Calculated properties

crystal & space group & case & functional & result & measured \\
\hline
VPt & P4/mmm & -1% biaxial strain in the (001) plane & MEAM (force field) & volume 13.8 Å³/atom & unstrained VPt (P4/mmm): volume = 14.08 Å³/atom (diffraction) \\
tetragonal Ga₅P₄Sb & I4̄m2 & - & PBEsol+D3(BJ) & calculated smallest direct gap 0.771 eV & - \\